{"compound": "Li2MgGeSe4", "space_group": "Pmn21", "method": "HSE06", "calculated lowest direct bandgap [eV]": 2.88, "bandgap calculated with spin–orbit coupling (SOC) [eV]": 2.75}
{"compound": "RbGaBiH", "space_group": "P3m1", "system": "Sn-on-Bi substitution (Sn_Bi), 1 out of 9", "method": "HSE06", "remark": "doubtful: it includes the strain energy of another functional's geometry", "substitutional energy [eV]": 1.11}
{"compound": "TiNb₄TaC₆", "space_group": "P1", "system": "neutral Nb vacancy (V_Nb) (site 4 of 4), 36-site supercell", "method": "r²SCAN", "density of states within about 0.4 eV of the Fermi energy [states/eV per atom]": 0.288}
{"compound": "SrCaMg₂F₈", "space_group": "I4̄", "method": "r²SCAN", "electron effective mass m_n* (density of states) [m_0]": 0.55, "N_C (300 K) [cm⁻³]": 1e+19, "E_CB2 − E_CB1 [eV]": 2.13, "m_h* [m_0]": 11, "valence band DOS mass [m_0]": 23, "VB effective density of states at 300 K [cm⁻³]": 2.8e+21}
{"compound": "CaCu3Ga5", "space_group": "Cmcm", "method": "r²SCAN", "interband contribution to ε_2 at 3 eV": 16, "interband contribution to ε_2 at 5 eV": 5.6}
{"compound": "sinoite (Si₂ON₂)", "system": "Mo-on-Si substitution (Mo_Si)", "method": "HSE06", "(2+/+) level relative to the valence band maximum [eV]": 0.88, "(2+/+) level's depth below the conduction band minimum [eV]": 5.71, "(+/0) level relative to the valence band maximum [eV]": 2.32, "(+/0) level's depth below the conduction band minimum [eV]": 4.26, "(0/-) level relative to the valence band maximum [eV]": 4.82, "(0/-) level's depth below the conduction band minimum [eV]": 1.77}
{"compound": "Na2LiCeI6", "space_group": "R3", "method": "r2SCAN+U", "E_hull [meV per atom]": 24, "ρ [g/cc]": 4.09}
{"compound": "Ta₄AuC₂P", "space_group": "P6̄m2", "method": "r²SCAN", "volume [Å³ per atom]": 14.1}
{"compound": "ErNi₂B₂", "space_group": "C2/c", "method": "r²SCAN", "absolute value of the nuclear quadrupole coupling constant of boron [MHz]": 0.832, "frequency of the uppermost B NQR line [MHz]": 0.439}
{"compound": "Fe₇Co", "space_group": "Im3̄m", "method": "r²SCAN", "per-axis rms displacement of Fe atoms from equilibrium at 0 K [Å]": 0.039, "per-axis rms displacement of Co atoms from equilibrium at 0 K [Å]": 0.038}
{"compound": "amorphous SbTeSe (atomic ratio Sb:Te:Se = 5:23:72)", "method": "r2SCAN+rVV10", "remark": "a learned potential made the glass", "mass density [g/cc]": 4.82}
{"compound": "cubic Pd₁₃Te₃ (100)/cubic YNiBi (100) junction", "method": "r2SCAN+rVV10", "remark": "this method failed a lab check: work of separation", "interfacial work of separation [J/m2]": 2.51}
{"compound": "Ir₂PdZn₃", "space_group": "P4/mmm", "method": "HSEsol", "calculated band gap [eV]": 0.00}
{"compound": "C₁₃H₁₅ClO", "space_group": "P1̄", "method": "r2SCAN+rVV10", "number of electrons in occupied 3p states per Cl atom": 5.1, "Cl 3p-band center vs. VBM (occupied states) [eV]": -3.29}
{"compound": "Ag₂MgGeS₄", "space_group": "I4̄", "method": "DD-r2SCANH with spin-orbit coupling", "calculated band gap [eV]": 2.87}
{"compound": "TaP", "space_group": "I4₁md", "system": "(001) biaxial strain, ε = -0.8%", "method": "GGA-PBEsol", "calculated band gap [eV]": 0.00, "experiment": "unstrained TaP (I41md): band gap 0 eV (metallic, no gap)"}